Hf4C2Bi in No. 166 | r²SCAN | convex hull distance ΔE_hull: 62 meV per atom | cohesion energy: 6.81 eV atom⁻¹ | N(E_F): 0.50 per eV per atom | unenhanced Sommerfeld coefficient γ: 8.19 mJ/(mol K²) | mass density: 12.86 g/cm³ | formation energy with SOC: -0.667 eV atom⁻¹
ScZrCo10 in No. 47 | r²SCAN | convex hull distance ΔE_hull: 59 meV per atom | cohesion energy: 4.84 eV atom⁻¹ | N(E_F): 0.85 per eV per atom | unenhanced Sommerfeld coefficient γ: 24.1 mJ/(mol K²) | mass density: 7.76 g/cm³
Zr3Ti2Ge3 in No. 193 | r²SCAN | convex hull distance ΔE_hull: 0.0 meV per atom | cohesion energy: 5.63 eV atom⁻¹ | N(E_F): 0.46 per eV per atom | unenhanced Sommerfeld coefficient γ: 8.72 mJ/(mol K²) | mass density: 6.72 g/cm³
BaSb3 in No. 12 | r2SCAN+rVV10 | convex hull distance ΔE_hull: 0.0 meV per atom | cohesion energy: 3.35 eV atom⁻¹ | N(E_F): 0.12 per eV per atom | unenhanced Sommerfeld coefficient γ: 1.16 mJ/(mol K²) | mass density: 6.00 g/cm³ | formation energy with SOC: -0.697 eV atom⁻¹
TiPtZn in No. 63 | PBEsol+DMFT | Sommerfeld parameter γ: 4.122 mJ/(mol K²)
SrLa2ZnO5 in P21/c | a learned potential, harmonic, on a structure that the potential relaxed and DFT didn't | edge ratio ν_high/ν_low of the lowest-lying vibrational band gap predicted by an ML potential (1 for a gapless spectrum): 1.03 | zero-point energy from a machine-learned potential: 50.4 meV per atom | harmonic lattice entropy at 298 K from ML force field phonons: 225.0 J/(mol K)
VMo2PtS8 in No. 10 | PBEsol+DMFT | Sommerfeld parameter γ: 36.65 mJ/(mol K²)
Co4Ag3 in No. 166 | PBEsol+DMFT | Sommerfeld parameter γ: 104.72 mJ/(mol K²)
CoB in No. 141, (001) in-plane biaxial strain of -1% | PBEsol+DMFT | Sommerfeld parameter γ: 4.128 mJ/(mol K²) [experiment: unstrained CoB (Pnma): Sommerfeld coefficient 0.66 mJ/(mol K²)]
Rh2AgSn4 in No. 166, (10-11) surface plane, 10.9 Å thick layer | PBEsol+DMFT | Sommerfeld parameter γ: 12.887 mJ/(mol K²)
Hf2V3Co in No. 166 | r²SCAN | convex hull distance ΔE_hull: 0.0 meV per atom | cohesion energy: 5.40 eV atom⁻¹ | N(E_F): 0.50 per eV per atom | unenhanced Sommerfeld coefficient γ: 7.02 mJ/(mol K²) | mass density: 10.2 g/cm³ | formation energy with SOC: -0.157 eV atom⁻¹
LaCo4Si in No. 65 | r²SCAN | convex hull distance ΔE_hull: 144 meV per atom | cohesion energy: 4.76 eV atom⁻¹ | N(E_F): 0.59 per eV per atom | unenhanced Sommerfeld coefficient γ: 8.28 mJ/(mol K²) | mass density: 7.56 g/cm³
Cu2CdSiSe4 in No. 121 | r²SCAN | phonon entropy at 50 K: 44.8 J/(mol K) | phonon entropy at 100 K: 115.2 J/(mol K) | phonon entropy at 200 K: 222.4 J/(mol K) | phonon entropy at 298 K: 294.4 J/(mol K) | phonon entropy at 600 K: 428.8 J/(mol K) | phonon entropy at 1000 K: 529.6 J/(mol K)
La4N2Te2Se in No. 12 | r2SCAN+rVV10 | heat capacity at constant volume (50 K): 86.4 J/(mol K) | heat capacity at constant volume (100 K): 146.7 J/(mol K) | heat capacity at constant volume (200 K): 189.9 J/(mol K) | heat capacity at constant volume (298 K): 206.1 J/(mol K) | heat capacity at constant volume (600 K): 219.6 J/(mol K) | heat capacity at constant volume (1000 K): 222.3 J/(mol K)
MnSc2O4 in No. 227 | r2SCAN+U | heat capacity at constant volume (50 K): 12.6 J/(mol K) | heat capacity at constant volume (100 K): 45.5 J/(mol K) | heat capacity at constant volume (200 K): 105.0 J/(mol K) | heat capacity at constant volume (298 K): 135.1 J/(mol K) | heat capacity at constant volume (600 K): 163.1 J/(mol K) | heat capacity at constant volume (1000 K): 170.1 J/(mol K)
low-temperature phase MnBi in P63/mmc | r²SCAN | convex hull distance ΔE_hull: 0.0 meV per atom | cohesion energy: 2.80 eV atom⁻¹ | N(E_F): 0.38 per eV per atom | unenhanced Sommerfeld coefficient γ: 1.76 mJ/(mol K²) | mass density: 9.01 g/cm³ | formation energy with SOC: -0.016 eV atom⁻¹ [experiment: density 9040 kg/m³ (NiAs type), formation enthalpy -19.7 kJ/mol]
K2Sn2Se3 in P213 | r2SCAN, quasi-harmonic to first order, at constant pressure, with the electrons' part, if any | heat capacity at constant pressure at 300 K (r2SCAN): 175.7 J/(mol K)
MgRe2Al in P4mm | r2SCAN, harmonic, at constant volume | harmonic phonon specific heat C_ph at 298 K using the r2SCAN functional: 89.2 J/(mol K)
Ti2PdAl in No. 65 | r²SCAN | convex hull distance ΔE_hull: 47 meV per atom | cohesion energy: 4.77 eV atom⁻¹ | N(E_F): 0.63 per eV per atom | unenhanced Sommerfeld coefficient γ: 5.92 mJ/(mol K²) | mass density: 6.01 g/cm³
YScO3 in No. 73 | r²SCAN | phonon entropy at 50 K: 3.0 J/(mol K) | phonon entropy at 100 K: 16.5 J/(mol K) | phonon entropy at 200 K: 55.0 J/(mol K) | phonon entropy at 298 K: 90.0 J/(mol K) | phonon entropy at 600 K: 166.5 J/(mol K) | phonon entropy at 1000 K: 227.5 J/(mol K)
La3RuBi in No. 62 | r2SCAN+rVV10 | convex hull distance ΔE_hull: 0.0 meV per atom | cohesion energy: 5.12 eV atom⁻¹ | N(E_F): 0.58 per eV per atom | unenhanced Sommerfeld coefficient γ: 6.85 mJ/(mol K²) | mass density: 7.82 g/cm³ | formation energy with SOC: -0.724 eV atom⁻¹
Ce2PCl2 in P-3m1 | r2SCAN+rVV10 | convex hull distance ΔE_hull: 0.0 meV per atom | cohesion energy: 5.21 eV atom⁻¹ | N(E_F): 0.42 per eV per atom | unenhanced Sommerfeld coefficient γ: 5.00 mJ/(mol K²) | mass density: 4.58 g/cm³
Ru6Co in No. 166, under an applied pressure of 1.5 GPa | PBEsol+DMFT | Sommerfeld parameter γ: 42.966 mJ/(mol K²)
BaCo6As2 in P4/mmm, +2.4% biaxial strain in the (001) plane | PBEsol+DMFT | Sommerfeld parameter γ: 159.12 mJ/(mol K²)